HSE06 predicts that ZnNiLa₂ (Amm2) (remark: without LO-TO splitting) has an ω_max(Γ) of 178 cm^-1.
As measured, InAs (P63mc) has a highest zone-centre phonon of 217.2 cm⁻¹ (nanostructure, 78 K, Raman scattering). PBEsol gives wurtzite InAs (under uniaxial strain of +2% in the [11-20] direction) (remark: without LO-TO splitting) an ω_max(Γ) of 210 cm^-1.
r2SCAN predicts that RuCo (Pmma) (remark: without LO-TO splitting) has an ω_max(Γ) of 261 cm^-1.
MACE-MPA-0+D3(BJ) (machine-learned potential) gives Ga₈Se₅S₃ (P3m1) (remark: without LO-TO splitting) an ω_max(Γ) of 328 cm^-1.
r2SCAN predicts that RhAgBaF₆ (P312) (remark: has imaginary modes; without LO-TO splitting) has an ω_max(Γ) of 527 cm^-1.
PET-OMat-S (machine-learned potential) predicts that Hf2TiCoV4Ge4 (Amm2) (remark: without LO-TO splitting) has an ω_max(Γ) of 307 cm^-1.
PET-OMat-S (machine-learned potential) gives Sc2S (P4/nmm) (-0.75% biaxial strain in the (100) plane) (remark: without LO-TO splitting) an ω_max(Γ) of 355 cm^-1.
Measurements on Si0.5Ge0.5 (diamond-type random alloy, Fd-3m) find a highest zone-centre phonon of 490 cm⁻¹ (film, 300 K, Raman scattering). r2SCAN predicts that SiGe (Pnnm) (remark: without LO-TO splitting) has an ω_max(Γ) of 481 cm^-1.
When SnS2 (P-3m1) is measured, the highest zone-centre phonon is 339 cm⁻¹ (single crystal, room-temperature far-infrared reflectivity). r²SCAN+rVV10 predicts that SnS₂ (P6₃/mmc) (remark: has imaginary modes; without LO-TO splitting) has an ω_max(Γ) of 365 cm^-1.
PBEsol predicts that Zn₃BeSe₄ (Pm) (biaxial ε∥ = +0.8%, (010) plane) (remark: without LO-TO splitting) has an ω_max(Γ) of 468 cm^-1.
PBEsol gives Zn₂PdMgTi₈ (I4/mmm) (remark: without LO-TO splitting) an ω_max(Γ) of 328 cm^-1.
PBEsol predicts that Be₂Li₃NaS₄ (Cm) (at 8 GPa) (remark: without LO-TO splitting) has an ω_max(Γ) of 666 cm^-1.
r2SCAN gives CuLi₄NCl₂ (Immm) (remark: without LO-TO splitting) an ω_max(Γ) of 799 cm^-1.
rVV10 predicts that Ge₂LaNbO₆ (R3) (remark: without LO-TO splitting) has an ω_max(Γ) of 687 cm^-1.
LDA gives Al₂Pd (Fm-3m) (remark: without LO-TO splitting) an ω_max(Γ) of 289 cm^-1.
r²SCAN+rVV10 predicts that SnKAs (P6₃mc) (remark: without LO-TO splitting) has an ω_max(Γ) of 223 cm^-1.
When unstrained VS2 (P-3m1) is measured, the highest zone-centre phonon is 390 cm⁻¹ (powder, 5 K, far-infrared absorption in a CsI pellet). rVV10 gives VS₂ (R-3m) (biaxial ε∥ = +1.6%, (0001) plane) (remark: without LO-TO splitting) an ω_max(Γ) of 390 cm^-1.
In the lab, P (orthorhombic A17 black phosphorus, Cmce) at ambient pressure shows a highest zone-centre phonon of 467 cm⁻¹ (Raman). PET-OMat-S+D3(BJ) (machine-learned potential) predicts that P (R-3m) (at 2 GPa) (remark: without LO-TO splitting) has an ω_max(Γ) of 587 cm^-1.
PBEsol predicts that Mg5ZnO6 (P2/m) (remark: without LO-TO splitting) has an ω_max(Γ) of 627 cm^-1.
Experimentally, MnCs2F6 (Fm-3m) has a highest zone-centre phonon of 619 cm⁻¹ (powder, infrared absorption in Nujol mull). r²SCAN+U predicts that MnCs₂F₆ (Fm-3m) (remark: without LO-TO splitting) has an ω_max(Γ) of 614 cm^-1.
PET-OMat-S+D3(BJ) (machine-learned potential) predicts that ScSbO₄ (Cmmm) (remark: without LO-TO splitting) has an ω_max(Γ) of 749 cm^-1.
MACE-MPA-0 (machine-learned potential) predicts that Ga₃B₄P₇ (I-4m2) (biaxial ε∥ = -3%, (100) plane) (remark: without LO-TO splitting) has an ω_max(Γ) of 537 cm^-1.
r²SCANh predicts that Ga₄Au₃NaS₈ (P1) (remark: without LO-TO splitting) has an ω_max(Γ) of 406 cm^-1.
SevenNet-0 (machine-learned potential) predicts that Pt₆Ag₃Ni₂Co (Pm) (remark: without LO-TO splitting) has an ω_max(Γ) of 232 cm^-1.